KRb2Ag3Sb2 (potassium rubidium silver antimonide) (R-3m) / rev-vdW-DF2 / theoretical band gap E_g 1.25 eV
intermetallic TiPd4Au4 (I4/mmm) / HSE06 / theoretical band gap E_g 0.00 eV
(110) intermetallic HfAu2Zn surface (Fm-3m), 9.2 Å film / OFR2 / theoretical band gap E_g 0.00 eV
TmTe2 (P4/nmm) / HSE06 (remark: 4f levels left out) / theoretical band gap E_g 0.00 eV
TaW3Mo3Al (R3) / HSE06 / theoretical band gap E_g 0.00 eV
intermetallic La2ScAl (P4mm) / r²SCAN / theoretical band gap E_g 0.00 eV
K3Pu3GeS8 (R-3m) / HSE06 (remark: HSE06 closes the semilocal gap, though in our runs on magnetic salts it nearly always widened so narrow a gap, so its electrons may have settled in another state) / theoretical band gap E_g 0.00 eV
SrZnO2 (R-3m), at 12 GPa / WC / theoretical band gap E_g 2.58 eV; vs measured: SrZnO2 (Pnma): band gap 3.95 eV (nanostructure, optical absorption edge)